Calculated properties

formula & space group & method & result & expt. \\
\hline
P2_12_12_1 Ag2SiO3 (010) grown on P4_2/mnm SnO2 (100) & - & r2SCAN+rVV10 with HSE06 band edges & hole barrier from Ag2SiO3 into SnO2 1.83 eV; electron barrier from SnO2 into Ag2SiO3 0.993 eV & - \\
HfTe4 & P4/mcc, no. 124 & HSE & calculated band gap 0.00 eV & - \\
H6SnTi & Fm-3m, no. 225 & optB86b-vdW & DOS within ~0.2 eV of EF 0.928 states/eV per atom; spin polarization near EF 83.91 %; max. atomic spin moment ms 1.264 μ_B & - \\
N3Nb5V & Cm, no. 8 & r²SCAN & ρ_calc 7.926 g/cm^3; average nearest-neighbor distance ⟨dNN⟩ 2.099 Å; lattice constant a 5.222 Å; cell parameter along the b axis 9.099 Å; length of lattice vector c 4.918 Å; interaxial angle β in the conventional cell 91.49 ° & - \\
B3Co10Mn & Fm-3m, no. 225 & r²SCAN & E_f -0.08 eV atom⁻¹ & - \\
Au4Ca5Rh & P4/mmm, no. 123 & r²SCAN & ħω_p (intraband, unscreened) 5.52 eV; smallest principal value of unscreened ħω_p 5.38 eV; lowest plasmon excitation energy 10.86 eV; plasmonic figure of merit −ε′/ε″ at 633 nm 1.1; opaque-surface solar absorptance α_sol 31 %; visible light transmittance of a 10 nm film 49 % & - \\
GeMgNb & P4/nmm, no. 129 & r²SCAN & 400–700 nm absorption cross section per volume of a sphere in water in the small-particle limit 9.1 μm²/μm³; 700–1350 nm absorption cross section per volume of a sphere in water in the small-particle limit 5.7 μm²/μm³ & - \\
Ru2SbTi & P4/mmm, no. 123 & MN15-L & calculated band gap 0.00 eV & - \\
F6InLa & Fm-3m, no. 225 & PET-MAD-S 1.6 (machine-learned potential) & lowest Γ-point phonon frequency excluding acoustic modes (imaginary reported as negative) -40.34 cm⁻¹ & - \\
Ba2CuP2Pd & P-6m2, no. 187 & r²SCAN & ρa(300 K) 21 uOhm cm; resistivity parallel to c at 300 K 12000 uOhm cm & - \\
wurtzite-derived N3PZn2 & - & HSE & calculated band gap 4.04 eV & optical gap 3.7 eV (at an unstated temperature, by diffuse reflectance spectroscopy, on a powder) \\
Ga2O6SrTi & C2/c, no. 15 & r²SCAN & Ga quadrupolar coupling constant CQ (absolute value) 4.67 MHz; highest Ga NQR frequency 2.44 MHz; principal component of the electric field gradient at the titanium site -7.44 ×10²¹ V/m²; ηQ(Ti) 0.54; Ti quadrupolar coupling constant CQ (absolute value) 44.5 MHz; highest Ti NQR frequency 9.24 MHz & - \\
HgNaO4P & Cmcm, no. 63 & r²SCAN & u_rms(Na) along a at 298 K 0.109 Å; r.m.s. amplitude of vibration of sodium parallel to the b axis at 298 K 0.121 Å; rms thermal displacement of Na atoms parallel to c at 298 K 0.107 Å; u_rms(Hg) along a at 298 K 0.126 Å; r.m.s. amplitude of vibration of mercury parallel to the b axis at 298 K 0.105 Å; rms thermal displacement of Hg atoms parallel to c at 298 K 0.087 Å & - \\
Ga2Ir3W & P4/mmm, no. 123 & r²SCAN & principal component of the electric field gradient at the tungsten site 6.07 ×10²¹ V/m²; ηQ(W) 0.00; principal component of the electric field gradient at the gallium site -2.58 ×10²¹ V/m²; ηQ(Ga) 0.00; Ga quadrupolar coupling constant CQ (absolute value) 10.7 MHz; highest Ga NQR frequency 5.34 MHz & - \\
R-3m Ba3V2O8 (0001) grown on P6_3/mmc InGaO3 (0001) & - & r2SCAN+rVV10 with HSE06 band edges & hole barrier from Ba3V2O8 into InGaO3 2.96 eV; electron barrier from InGaO3 into Ba3V2O8 5.01 eV & - \\
Al15Co16W & Fm-3m, no. 225 & r²SCAN & DOS within ~0.4 eV of EF 0.419 states/eV per atom; spin polarization near EF 50.62 %; max. atomic spin moment ms 0.551 μ_B & - \\